Compound; Space group; Case; Functional; Remark; Result; experiment
Sr(NH2)2; I41/amd; electrons; r2SCAN+SOC; -; "highest power factor over relaxation time (300 K) 2.8 ×10¹⁰ W/(m K² s); highest power factor over relaxation time (600 K) 7.8 ×10¹⁰ W/(m K² s); highest power factor over relaxation time (900 K) 14 ×10¹⁰ W/(m K² s)"; -
Nb2CS MAX phase; P63/mmc; neutral C vacancy, C-rich; r2SCAN meta-GGA; -; "unrelaxed formation energy 1.28 eV; change of net moment 0.0 μB"; -
silver cadmium oxide (Ag2CdO4); I41/a; Cd-site Y (YCd); r2SCAN with HSE06 band edges; further charges may be stable; "unpaired electrons (charge +1) 0.00; unpaired electrons (charge 0) 1"; -
intermetallic Ba3ScIn4; P4/mmm; -; r2SCAN meta-GGA; -; "permittivity at 633 nm (ε1) -6.6; permittivity at 633 nm (ε2) 12"; -
Si0.28125Ge0.71875/Si heterojunction, pseudomorphic on Si0.28125Ge0.71875(001); -; -; HSE06+SOC; -; "electron barrier from the first layer into the second -0.662 eV; hole barrier from the first layer into the second 0.380 eV; computed first layer's gap 0.931 eV; computed second layer's gap 0.648 eV"; -
calcium cobalt oxide (Ca3Co2O7); Cmc21; -; r2SCAN meta-GGA; -; net magnetic moment 0.0 μB/atom; -
CaCTeO5; Pbca; -; r2SCAN shifted to the HSE06 gap; -; "onset of direct absorption at 1 per μm 5.54 eV; computed onset above band gap 0.06 eV; onset of direct absorption at 10 per μm 5.85 eV; direct absorption at 589 nm 0.00 per μm; efficiency of an ideal solar cell 0.5 μm thick by direct absorption 0.0 %"; -
intermetallic Mn2Al3; P4132; -; r2SCAN meta-GGA; -; "largest spin moment within a sphere 2.67 μB; best other order less best altermagnet -73 meV per magnetic atom"; -
europium trichloride; P21/m; -; PBEsol+U; -; static dielectric constant 9; -
ScTlGeS4; P21; -; r2SCAN meta-GGA; -; bulk modulus 28 GPa; -
tin(IV) selenite; R3; -; r2SCAN+rVV10; -; "mean Bader basin volume (Sn) 9.9 Å³; mean Bader basin volume (Se) 15.6 Å³; mean Bader basin volume (O) 14.7 Å³"; -
sodium calcium americium oxide (Na3Ca2AmO6); C2/m; -; r2SCAN meta-GGA; -; volume 14 Å³/atom; -
intermetallic Nb2IrPt5; I4/mmm; -1% uniaxial strain along [100]; r2SCAN meta-GGA; -; "lattice constant c 8.054 Å; density 18.16 g/cm³; mean distance to the nearest neighbour 2.756 Å; shortest distance from Ir to its first shell of neighbours 2.756 Å; longest distance from Ir to its first shell of neighbours 2.810 Å; mean transverse strain 0.314 %"; -
indium chromium molybdenum oxide (InCrMo2O8); P-3m1; -; r2SCAN+U; -; "hole mass (in the ab plane) 11 m_e; hole mass (along c) 2.8 m_e"; -
intermetallic PdGa2; I4/mcm; -; HSE12s; -; lowest optical phonon at the zone centre (negative if imaginary) 69.80 cm⁻¹; -
gold indium selenide (AuInSe2); I-42m; (001) facet, terminated by Au over 2 Se; r2SCAN+rVV10; -; surface energy 0.2 J/m2; -
L10 PdMn; -; (110) facet; r2SCAN meta-GGA; -; work function 4.1 eV; -
potassium ruthenate; Pnma; (010) facet; r2SCAN meta-GGA; -; surface energy 0.3 J/m2; -
bismuth platinum oxide (BiPt3O8); P63mc; -; r2SCAN meta-GGA; without LO-TO splitting; highest zone-center phonon frequency 605 cm-1; -
CoS2H; P21/m; -; r2SCAN+rVV10; -; "energy above hull 48 meV/atom; cohesive energy 3.73 eV/atom; density 3.58 g/cm³"; -
lead titanium fluoride (PbTiF6); Fm-3m; on the lattice of CaTiF6; HSEsol; -; lowest optical phonon at the zone centre (negative if imaginary) -132.4 cm⁻¹; -
zincblende boron nitride; -; interstitial Cr (Cr_i) diffusion, +2 charge state, unpaired electrons: 2; RPA+ on HSE06's orbitals; this method missed its lab check; migration barrier (in all three dimensions) 2.27 eV; -
barium zinc tin oxide (BaZn3Sn4O12); Im-3; at 600 K; r2SCAN meta-GGA; -; "frequency below which heat is carried in 100 nm grains (50%) 95 cm-1; frequency below which heat is carried in 100 nm grains (90%) 270 cm-1"; -
rhombohedral Sb; R-3m; -; HSE06 hybrid DFT; -; lowest optical phonon at the zone centre (negative if imaginary) 129.1 cm⁻¹; -
niobium(V) oxide; C2/m; -; PET-MAD-S 1.6 (machine-learned potential); -; volume 17 Å³/atom; volume = 14.64 Å³/atom (diffraction)
beryllium zinc telluride (Be4ZnTe5); R-3m; -; OFR2; -; density of states within about 0.2 eV of the Fermi level 0.333 states/eV per atom; -
79.5HfO2-20.5Al2O3 glass (mol%); -; -; r2SCAN+rVV10; a learned potential made the glass; "Cahill-Pohl minimum thermal conductivity at 300 K 1.0 W/(m K); Cahill-Pohl minimum thermal conductivity at high temperature 1.1 W/(m K); longitudinal speed of sound 5.12 km/s; transverse speed of sound 2.78 km/s"; -
F-43m CdSe(110) on Pm-3m BaSnO3(100); -; -; r2SCAN+rVV10 with HSE06 band edges; -; "valence offset (film less substrate) 2.00 eV; conduction offset (film less substrate) 0.807 eV"; -
double perovskite strontium nickel tungstate; I4/m; -; r2SCAN+U; -; "nearest neighbours (W–O) 1.92 Å; nearest neighbours (Ni–O) 2.06 Å; nearest neighbours (Sr–O) 2.60 Å"; -
scandium titanium nitride (Sc9Ti4N14); P-1; (20-3) facet; r2SCAN meta-GGA; -; work function 3.0 eV; -
m-zirconium dioxide; -; Zr-site Sc (ScZr); r2SCAN with HSE06 band edges; -; "unpaired electrons (charge 0) 1; unpaired electrons (charge -1) 0.00"; -
calcium zinc antimonide (CaZn2Sb2); P-3m1; -; r2SCAN+rVV10; -; "hole mass (in the ab plane) 0.22 m_e; hole mass (along c) 0.43 m_e"; hole mass = 0.6 mₑ (roughly, a density-of-states mass, from the Seebeck coefficient), hole mass = 0.58 m_e (powder, 300 K, density-of-states mass from Seebeck and Hall data)